Compound  Symmetry  System  Functional  Remark  Result  experimental value
wurtzite gallium nitride  P63mc, No. 186  Re at the Ga position, 6.25% Re doping  r2SCAN meta-GGA  -  computed largest energy gap near the Fermi level 2.512 eV; computed HOMO-LUMO energy gap ΔEHL 0.000 eV  undoped GaN (P63mc): band gap = 3.42 eV (direct)
MgCu2SiSe4  Pmn21  B substituting for Si, 1 in 4  rev-vdW-DF2  -  computed largest energy gap near the Fermi level 1.047 eV; computed HOMO-LUMO energy gap ΔEHL 0.000 eV  -
chalcopyrite silver gallium sulfide  -  Ru at the Ga position, 1/10 substitution  B3LYP  -  computed largest energy gap near the Fermi level 1.326 eV; computed HOMO-LUMO energy gap ΔEHL 1.326 eV; total spin moment ms of the cell 1 Bohr magnetons; largest atomic spin magnetic moment 0.638 Bohr magnetons  undoped AgGaS2 (chalcopyrite, I-42d): band gap = 2.64 eV (298 K, direct)
SnHf2S6  -  neutral Hf vacancy in a sheet, 36-atom simulation cell  r²SCAN+D3(BJ)-ATM  -  computed largest energy gap near the Fermi level 1.162 eV; computed HOMO-LUMO energy gap ΔEHL 1.162 eV  -
B3P2As  P3m1  -  GW (G0W0 from HSE06)  -  computed largest energy gap near the Fermi level 1.848 eV; computed HOMO-LUMO energy gap ΔEHL 1.848 eV  -
Al4Ga4As7Sb  Cm, No. 8  neutral Al vacancy (site 1 of 4), 32-atom simulation cell  HSE06 hybrid DFT  -  computed largest energy gap near the Fermi level 1.202 eV; computed HOMO-LUMO energy gap ΔEHL 0.000 eV  -
Ge6SSeTe4  P1, No. 1  neutral Ge vacancy (next to 1 S and 5 Te), 24-atom simulation cell  SCAN+rVV10  -  computed largest energy gap near the Fermi level 0.740 eV; computed HOMO-LUMO energy gap ΔEHL 0.000 eV  -
Al2GaSc2N5  R3m, No. 160  -  HSE06 hybrid DFT  -  computed largest energy gap near the Fermi level 2.250 eV; computed HOMO-LUMO energy gap ΔEHL 2.250 eV  -
LiAg3Cl4  I-42m  S substituting for Cl, 25% S  HSE06 hybrid DFT  -  computed largest energy gap near the Fermi level 2.820 eV; computed HOMO-LUMO energy gap ΔEHL 0.000 eV  -
Al2Ga4N3P3  P2, No. 3  -  HSE06 hybrid DFT  -  computed largest energy gap near the Fermi level 0.264 eV; computed HOMO-LUMO energy gap ΔEHL 0.264 eV  -
Na3AsSe3  R3c, No. 161  Sn at the As position, 1/4 substitution  PBE0  doubtful  computed largest energy gap near the Fermi level 1.638 eV  -
1T-TiS2  P-3m1  -  HSE06+D3(BJ)  -  computed largest energy gap near the Fermi level 0.584 eV; computed HOMO-LUMO energy gap ΔEHL 0.584 eV  band gap = 0.3 eV (CdI2 type, single crystal)
AlBP2  Pmn21, No. 31  Ga at the Al position, 1/8 substitution  r2SCAN meta-GGA  -  computed largest energy gap near the Fermi level 0.796 eV; computed HOMO-LUMO energy gap ΔEHL 0.796 eV  -
Zn2MgRb2Se4  C2/m, No. 12  Cu at the Mg position, 1/4 substitution  HSE06 hybrid DFT  -  computed largest energy gap near the Fermi level 1.433 eV; computed HOMO-LUMO energy gap ΔEHL 1.433 eV; total spin moment ms of the cell 1 Bohr magnetons; largest atomic spin magnetic moment 0.393 Bohr magnetons  -
Zn2Fr2Te3  P-1, No. 2  Sb at the Te position (3-fold site), 1/15 substitution  HSE06 hybrid DFT  doubtful: a missing or small moment may come from starting with too little spin, or none  computed largest energy gap near the Fermi level 1.256 eV; computed HOMO-LUMO energy gap ΔEHL 0.000 eV  -
chalcopyrite CuAlSe2  I-42d  Tl substituting for Al, 1 in 10  DFT-LDA  -  computed largest energy gap near the Fermi level 0.585 eV; computed HOMO-LUMO energy gap ΔEHL 0.585 eV  undoped CuAlSe2 (chalcopyrite, I-42d): band gap = 2.71 eV
double perovskite NiMoBa2O6  -  neutral Mo antisite on the Ni site, 40-atom simulation cell  HSE06 hybrid DFT  not the ground state  computed largest energy gap near the Fermi level 1.607 eV; computed HOMO-LUMO energy gap ΔEHL 0.000 eV; total spin moment ms of the cell 8 Bohr magnetons; largest atomic spin magnetic moment 1.942 Bohr magnetons  -
PbSnO3  R-3c  -  DFT (PBEsol)  -  computed largest energy gap near the Fermi level 1.671 eV; computed HOMO-LUMO energy gap ΔEHL 1.671 eV  PbSnO3 (Fd-3m): band gap = 2.8 eV (powder, UV-vis diffuse reflectance)
HfSr4O6  R-3c, No. 167  neutral Hf vacancy, 44-atom simulation cell  PBEsol0  -  computed largest energy gap near the Fermi level 3.655 eV; computed HOMO-LUMO energy gap ΔEHL 1.139 eV; total spin moment ms of the cell 4 Bohr magnetons; largest atomic spin magnetic moment 0.620 Bohr magnetons  -
fergusonite yttrium niobate  C2/c, No. 15  Li at the Nb position, 1/8 substitution  HSE06 hybrid DFT  doubtful  computed largest energy gap near the Fermi level 2.651 eV  undoped YNbO4 (C2/c): band gap = 4.4 eV (transmittance)
pyrite-type GeN2  -  -  mBEEF  -  computed largest energy gap near the Fermi level 2.824 eV; computed HOMO-LUMO energy gap ΔEHL 2.824 eV  -
CaSr4S5  I4/mmm, No. 139  -  DFT (PBEsol)  -  computed largest energy gap near the Fermi level 2.258 eV; computed HOMO-LUMO energy gap ΔEHL 2.258 eV  -
AlGa3N3P  Pm, No. 6  -  r²SCAN+D3(BJ)  -  computed largest energy gap near the Fermi level 0.278 eV; computed HOMO-LUMO energy gap ΔEHL 0.278 eV  -
Al2GaIn4As7  Cm, No. 8  Si at the As position (site 3 of 7), 1/21 substitution  HSE06 hybrid DFT  -  computed largest energy gap near the Fermi level 1.059 eV; computed HOMO-LUMO energy gap ΔEHL 0.000 eV  -